{"compound": "La2ScInO6", "space_group": "P2_1/c, #14", "method": "hybrid DFT (HSE06)", "calculated direct band gap [eV]": 6.01, "calculated E_g (with SOC) [eV]": 5.94}
{"compound": "CaGa2O4", "space_group": "Pna2_1, #33", "system": "Ca-on-Ga antisite, site 4a at 0.15 0.24 0.35", "method": "r2SCAN with HSE06 band edges", "N_unpaired (q = +3)": 0.00, "N_unpaired (q = +2)": 1, "N_unpaired (q = +1)": 0.00, "N_unpaired (q = 0)": 1, "N_unpaired (q = -1)": 0.00}
{"compound": "1T-NbSe2", "method": "r2SCAN+rVV10", "ħω_p [eV]": 4.14, "Fermi velocity v_F (rms) [×10⁵ m/s]": 4.95, "electrical resistivity times electron MFP [×10⁻¹⁶ Ω m²]": 14.9, "ω_p,min [eV]": 2.43, "largest principal value of ω_p [eV]": 4.77, "product of resistivity and electron mean free path along the most favourable axis [×10⁻¹⁶ Ω m²]": 11.6, "measured": "NbSe2 (P63/mmc): plasma energy 2.71 eV (in the basal plane, conductivity sum rule to 8)"}
{"compound": "PaOSeCl", "space_group": "R3m, #160", "method": "r2SCAN + SOC", "valence-band spin-splitting energy [meV]": 0.00, "SOC-induced conduction-band spin splitting [meV]": 220}
{"compound": "Sc2NiAs", "space_group": "Amm2, #38", "method": "DFT (r2SCAN)", "imaginary part of the interband dielectric function at 0.5 eV": 26, "imaginary part of the interband dielectric function at 0.75 eV": 19, "imaginary part of the interband dielectric function at 1 eV": 24, "imaginary part of the interband dielectric function at 1.25 eV": 17, "imaginary part of the interband dielectric function at 1.5 eV": 20, "imaginary part of the interband dielectric function at 2 eV": 19}
{"compound": "Cd12Ge17B8O58", "space_group": "P-4, #81", "method": "optB88-vdW", "unit-cell parameter a [Å]": 15.079, "c [Å]": 4.744, "measured": "a = 14.928, c = 4.697 Å (293 K, diffraction)"}
{"compound": "AlSiO3", "space_group": "P-31m", "system": "F on O's site", "method": "r2SCAN with HSE06 band edges", "N_unpaired (q = +1)": 0.00, "N_unpaired (q = 0)": 1, "N_unpaired (q = -1)": 0.00}
{"compound": "white tin (Sn)", "system": "+2.4% biaxial strain in the (100) plane, other dimensions held", "method": "DFT (r2SCAN)", "mean NN distance [Å]": 3.085, "shortest Sn–neighbor distance in the first coordination shell [Å]": 3.085, "first-shell Sn bond distance (max.) [Å]": 3.272}
{"compound": "Ta2Al3Ti2", "space_group": "R-3m, #166", "method": "DFT (r2SCAN)", "formation energy per atom [eV per atom]": -0.11}
{"compound": "InGaO3(11-20) grown on Ba3In2O6(001)", "method": "r2SCAN+rVV10", "separation work [J/m2]": 2.02, "minimum distance across the interface d_min [Å]": 2.02, "interface dipole Δ [eV]": 2.37}
{"compound": "V2Ir3Zn", "space_group": "P4/mmm", "system": "neutral V vacancy, 24-atom cell", "method": "SOGGA", "electronic DOS in a window of about ±0.4 eV centered on the Fermi energy [states/eV per atom]": 0.761}
{"compound": "pyrite-type NiP2", "system": "mobile holes (h⁺)", "method": "HSE06 + SOC", "thermoelectric power (TEP) at 900 K with doping of 1e+18 per cubic centimetre [uV/K]": 111, "thermoelectric power (TEP) at 900 K with doping of 1e+19 per cubic centimetre [uV/K]": 114, "thermoelectric power (TEP) at 900 K with doping of 1e+20 per cubic centimetre [uV/K]": 135, "thermoelectric power (TEP) at 900 K with doping of 1e+21 per cubic centimetre [uV/K]": 127}